Formula, Space group, Case, Method, Remark, ΔEf [eV atom⁻¹], experiment
CrFeCo2, P4/mmm, -, r2SCAN, -, 0.1, -
C14H13NO, Pc, -, r²SCAN+rVV10, -, -0.1, -
Ag2ScCaGe2, "P-3m1, trigonal", -, PBEsol, -, -0.5, -
RhNdGe2, "Cmcm, orthorhombic", -, r2SCAN, -, -0.9, -
2H-FeCuO2, "P63/mmc, hexagonal", -, r2SCAN, -, -1.2, "FeCuO2 (R-3m): formation enthalpy -127.3 kcal/mol (single crystal, 298 K)"
WAlO4, "C2/m, monoclinic", -, r²SCAN+U, -, -2.7, -
Ga2AuIrBa, "P4/mmm, tetragonal", -, r2SCAN, -, -0.6, -
Pd3V2Nb, "P4/mmm, tetragonal", -, MACE-MPA-0 (machine-learned potential), -, -0.2, -
Al2RhRu3Ti2, "I-4m2, tetragonal", -, AM05, -, -0.8, -
MoAl5, R-3c, -, r²SCAN+rVV10, -, -0.3, -
W0.25Ta0.75, "Im-3m, cubic", chemically disordered alloy, r2SCAN, -, 0.0, -
Ni2MnTe3, P63/mmc, -, r2SCAN, -, -0.3, -
WP, "P63/mmc, hexagonal", starting from the NiAs-type structure, r²SCAN-L, -, -0.3, -
Au3Sb, "Pm-3m, cubic", -, r2SCAN, -, 0.1, -
Sn2GaBa8, "C2/m, monoclinic", -, r2SCAN, -, -0.5, -
AlAgO3, "Pmma, orthorhombic", -, r2SCAN, -, -1.6, -
UPr2Ba3As6, "C2/m, monoclinic", -, r²SCAN+rVV10, -, -1.4, -
ThRb4Se8, "I-4, tetragonal", -, r²SCAN+rVV10, -, -1.2, -
Ta5Ge3, "I4/mcm, tetragonal", -, vdW-DF2, -, -0.1, -
Al6Cu5Zr3, "Pmmn, orthorhombic", -, r2SCAN, -, -0.4, -
AgCu4Pd4, "P-1, triclinic", -, r2SCAN, -, -0.1, -
Sr6Pt(CN2)2N3, P21212, -, r2SCAN, -, -0.9, -
Pd2Pt3Cu, P-3m1, -, r2SCAN, -, -0.1, -
Sn8Cu2CoIn, "I4/mmm, tetragonal", -, r2SCAN, -, 0.1, -
SnInAu2Ag4, "P3m1, trigonal", "(2,2) superlattice", TPSS, -, 0.0, -
MoTe2, "P63mc, hexagonal", -, RPA@r²SCAN, -, -0.2, "MoTe2 (P21/m): formation enthalpy -0.2902 eV/atom (powder, 298.15 K, quoted from O'Hare and Hope)"
CuLi3, "Fm-3m, cubic", -, PBEsol, -, 0.1, -
Be2C, "Fm-3m, cubic", -, r2SCAN, -, -0.3, formation enthalpy -27.96 kcal/mol (298.15 K)
LiHCO3, "P-1, triclinic", -, r²SCAN+rVV10, -, -1.7, -
ordered In0.6Al0.4P0.8As0.2, "R3m, rhombohedral", -, r2SCAN, -, -0.5, -
AuAgCs2F6, "I4/mmm, tetragonal", -, AM05, doubtful: it includes the strain energy of another functional's geometry, -1.8, -
SrGeF, "R-3m, rhombohedral", -, SOGGA11, doubtful: it relaxed to a cell whose proportions differ from the given one's by over 8%, -2.1, -